Simulation summary

Cu (111) on top of CuAlO2 (01−12)
functional: r2SCAN+rVV10
spacing: 2.12 Å

Ba3SnS4 in Pmm2, No. 25
functional: DFT-PBEsol
transverse speed of sound in a polycrystal: 2.066 km/s
elastic Debye temperature: 220.9 K

NaTaF6 in Fm-3m, No. 225
functional: hybrid DFT (HSE06)
computed least direct gap: 8.69 eV
computed band gap with spin-orbit coupling: 8.54 eV
computed least direct gap with spin-orbit coupling: 8.54 eV

Ni2CoSe6 in C2/m
functional: r2SCAN+rVV10
remark: elastically unstable
elastic constant (C11): 55.4 GPa
elastic constant (C12): 39.2 GPa
elastic constant (C13): 34.4 GPa
elastic constant (C22): 145 GPa
elastic constant (C23): 61.6 GPa
elastic constant (C33): 126 GPa

Sr2Cu6As3 in P-62m, No. 189
functional: DFT (r2SCAN)
colour CIELAB (L*): 69
colour CIELAB (a*): 8
colour CIELAB (b*): -7
colour CIELAB (C*): 11

NbW in P4/nmm, No. 129
functional: PBEsol+DMFT
largest lasting moment of a d shell in the paramagnet: 0.085 μB
largest instantaneous moment of a d shell: 1.720 μB
mass enhancement of the quasiparticles: 1.050

Ti4In3Al in P4/mmm, No. 123
functional: DFT (r2SCAN)
resistivity times mean free path along worst axis: 72.2 ×10⁻¹⁶ Ω m²

orthorhombic SrSnO3 in Pnma, No. 62, chlorine in an interstitial position
functional: the study of a defect (r2SCAN, against HSE06's band edges, with one trapped carrier's self-interaction removed)
defect's formation energy in mid-gap, under the growth that favours it: 5.45 eV
mid-gap cost of interstitial Cl from its element: 4.02 eV

C3H10NBr in P2_1/m, No. 11
functional: r2SCAN+rVV10
mean Bader basin volume (C): 9.0 Å³
mean Bader basin volume (H): 5.5 Å³
mean Bader basin volume (N): 9.0 Å³
mean Bader basin volume (Br): 42.3 Å³

Na3Cr2TiS6 in C2/m, No. 12
functional: DFT (r2SCAN)
hole mass (along b): 2.8 m_e
hole mass (at 3° from a): 45 m_e

Na3Mn2CrTe6 in C2/m, No. 12
functional: r2SCAN+rVV10
volume: 26.4 Å³ per atom

Cs2PuO3 in Cmc21
functional: DFT (r2SCAN)
energy above hull: 0.0 meV/atom
cohesive energy: 4.62 eV/atom
density: 6.46 g/cm³
formation energy with spin-orbit coupling: -2.471 eV/atom

BaNd2NiO5 in Immm, No. 71
functional: r2SCAN+U
density: 7.00 g/cm³
energy above competing phases: -9 meV/atom

Y2NiRh in Amm2, No. 38
functional: DFT (r2SCAN)
resistivity times mean free path along worst axis: 22.0 ×10⁻¹⁶ Ω m²

alpha-quartz GeO2, vacancy–vacancy complex (V_O–V_O)
functional: DFT (r2SCAN)
remark: v_O–v_O(+4) may not be converged
binding energy (positive if they attract) (v_O(+2) + v_O(+2) → v_O–v_O(+4)): 0.03 eV

Sc2BiAs in P6_3/mmc, No. 194
functional: DFT (r2SCAN)
states at the Fermi level per eV per atom of its element (Sc 3d): 0.33
states at the Fermi level per eV per atom of its element (Bi 6s): 0.001
states at the Fermi level per eV per atom of its element (Bi 6p): 0.16
states at the Fermi level per eV per atom of its element (As 4s): 0.001
states at the Fermi level per eV per atom of its element (As 4p): 0.050

Co(CH4N2S)2(SCN)2 in P-1, No. 2
functional: r2SCAN+rVV10
elastic constant (C45): -6.0 GPa
elastic constant (C46): -1.1 GPa
elastic constant (C56): -1.9 GPa

amorphous Si3N4, carbon substituting for nitrogen, site-averaged
functional: hybrid DFT (HSE06)
remark: this method missed its lab check in oxides; a learned potential made the glass; only 1 of 6 sites gave a value
vertical level above valence band (charge +1 to 0): 2.38 eV
vertical level below conduction band (charge +1 to 0): 2.10 eV

nine-layer rhombohedral BaRuO3
functional: PBEsol+U
highest polar longitudinal frequency: 726 cm-1

VPd4Zn in P4/mmm, No. 123
functional: DFT (r2SCAN)
log moment slope with log volume: 1.83
hydrostatic bulk modulus: 165 GPa

Ti3Al in P6_3/mmc, No. 194
functional: phonons alone in PBEsol, at 300 K
mean free path of electrons at 300 K: 6.2 nm

Ni2B in I4/mcm, No. 140, pressure: 6 GPa
functional: DFT-PBEsol
lowest optical phonon at the zone centre (negative if imaginary): 167.8 cm⁻¹

AgCuHgSiSe4 in I-4, Mg on Cu's site, in the growth that favours it most
functional: r2SCAN with HSE06 band edges
remark: further charges may be stable
formation energy with Fermi level at valence band top (charge +1): -0.28 eV
formation energy with Fermi level at valence band top (charge 0): 0.56 eV

β-GeS2 in P2_1/c, No. 14
functional: DFT (LDA)
volume: 24.1 Å³ per atom
experimental value: volume = 25.78 Å³/atom (diffraction)

Cu2InSe2S in Cc, No. 9
functional: DFT (r2SCAN)
states at the Fermi level per eV per atom of its element (Cu 3d): 0.57
states at the Fermi level per eV per atom of its element (In 5s): 0.014
states at the Fermi level per eV per atom of its element (In 5p): 0.048
states at the Fermi level per eV per atom of its element (Se 4p): 0.67
states at the Fermi level per eV per atom of its element (S 3p): 0.23

MgCdSe2 in I-42d, No. 122, temperature: 300, mass of: Cd, mass: 200.6
functional: Boltzmann equation in r2SCAN+rVV10, with Cd's mass set to 200.6
mean lattice thermal conductivity at 300 K by the Boltzmann equation in r2SCAN, with one element's mass changed: 3.93 W/(m K)
lattice thermal conductivity in its best direction at 300 K by the Boltzmann equation in r2SCAN, with one element's mass changed: 3.94 W/(m K)
lattice thermal conductivity in its worst direction at 300 K by the Boltzmann equation in r2SCAN, with one element's mass changed: 3.93 W/(m K)
ratio of the best direction's lattice thermal conductivity to the worst's at 300 K by the Boltzmann equation in r2SCAN, with one element's mass changed: 1.00
mean lattice thermal conductivity with one isotope of each element at 300 K by the Boltzmann equation in r2SCAN, with one element's mass changed: 4.02 W/(m K)
mean width of the phonons, as a share of their frequency, at 300 K by the Boltzmann equation in r2SCAN, with one element's mass changed: 1.44 %

Na2TlInS4 in P2/m, No. 10, zinc substituting for thallium, substituted fraction x = 1/4
functional: WC
computed widest gap near the Fermi level: 0.785 eV
computed gap between filled and empty levels: 0.000 eV

LuOsO4 in P-1, No. 2
functional: DFT (r2SCAN)
energy above hull: 0.0 meV/atom
cohesive energy: 6.27 eV/atom
density: 10.07 g/cm³
formation energy with spin-orbit coupling: -2.307 eV/atom

K3InSe3 in C2/m, No. 12
functional: r2SCAN+rVV10
mean Bader charge (K): 0.81 e
mean Bader charge (In): 1.07 e
mean Bader charge (Se): -1.17 e

wurtzite InSb, antisite antimony on the indium sublattice, defect formation energy minimized over growth conditions
functional: r2SCAN+rVV10 with HSE06 band edges
formation energy with Fermi level at valence band top (charge +2): 0.95 eV
formation energy with Fermi level at valence band top (charge +1): 1.02 eV
formation energy with Fermi level at valence band top (charge 0): 1.37 eV
formation energy with Fermi level at valence band top (charge -1): 2.58 eV

NOClF4 in I4cm, No. 108, pressure: 3 GPa
functional: HSE06+D3
volume: 12.9 Å³ per atom

Pt (100) [Fm-3m]/KN3 (112) [I4/mcm] interface
functional: r2SCAN+rVV10 with HSE06 band edges
remark: this method failed a lab check: a barrier's change between two metals on one substrate
electron barrier: 2.98 eV
hole barrier: 2.54 eV